Computed values

| compound | symmetry | system | theory | remark | result | measured |
|---|---|---|---|---|---|---|
| CoPtFe2 | Pmmm, no. 47 | on the lattice of Fe2PtPd | GGA-PBEsol | - | net spin moment 1.92 μB per atom | - |
| CsCuF4 | I4/mcm | - | HSE | - | theoretical VBM–CBM gap 3.22 eV | - |
| fluorite-type SrCl2 | - | +3% biaxial strain in the (001) plane, other dimensions held | PBE+D3(BJ) | - | lowest zone-center optical phonon frequency (negative if imaginary) 117.2 cm^-1 | - |
| Rb2NaMoF6 | Fm-3m | gap: HSE06, wavelength: 589, thickness: 500 | r²SCAN with independent particles and HSE06's gap, where absorption reaches 1 per μm | by direct transitions alone, 0.11 eV above the indirect gap | E(α = 1 μm⁻¹) 4.62 eV | - |
| Nb | Im-3m | at 1.5 GPa | WC | - | density of states within about 0.2 eV of the Fermi energy 1.483 states/eV per atom; average Fermi velocity 5.735 10⁵ m/s | - |
| hexagonal LiBH4 | P6_3mc, no. 186 | - | GGA-PBE | - | crystallographic density Dx 0.64 g/cm³; decomposition energy (negative if stable) 29 meV per atom; cohesive energy Ec 3.13 eV/atom | LiBH4 (Pnma): density = 660 kg/m³, or 0.66 g/cm³ (298 K) |
| BaSiS3 | P2_12_12_1, no. 19 | - | HSE | - | theoretical lowest direct bandgap 4.35 eV | - |
| ordered In0.5Al0.5P | Pna2_1, no. 33 | - | HSE | - | theoretical lowest direct bandgap 2.53 eV | In0.5Al0.5P (alloy, F-43m): smallest direct gap = 2.69 eV (film, 5 K) |
| InAu5 | P6_322, no. 182 | - | r²SCAN | - | E_form -0.10 eV/atom | - |
| ReO2Cl2 | I4/mmm | - | r²SCAN+rVV10 | - | crystallographic density Dx 4.93 g/cm³; decomposition energy (negative if stable) 5 meV per atom; cohesive energy Ec 4.61 eV/atom; electronic DOS g(EF) 0.24 per eV per atom | - |
| dhcp La | - | - | GGA-PBEsol | - | Debye temperature from elastic constants 171.6 K | Debye temperature = 142 K (double hcp (α), 0 K) |
| MgSb2Te4 | R-3m, no. 166 | - | rev-vdW-DF2 | - | E_form -0.32 eV/atom | - |
| Sr3SnO | Pm-3m | on the lattice of Ca3SnO | GGA-PBEsol | - | density of states within about 0.2 eV of the Fermi energy 0.043 states/eV per atom | - |
| MoW2NbSe8 | Pmm2, no. 25 | Se(W)× defect (site 2 of 2), 24-atom cell, from the pure elements | GGA-PBE | doubtful: it includes the strain energy of another functional's geometry | formation energy 4.99 eV | - |
| tetragonal SnBaF4 | - | - | HSE06+D3 | - | theoretical VBM–CBM gap 4.42 eV | - |
| Sn3Ag | P-6m2, no. 187 | - | PET-OMat-S (machine-learned potential) | - | lowest zone-center optical phonon frequency (negative if imaginary) 22.58 cm^-1 | - |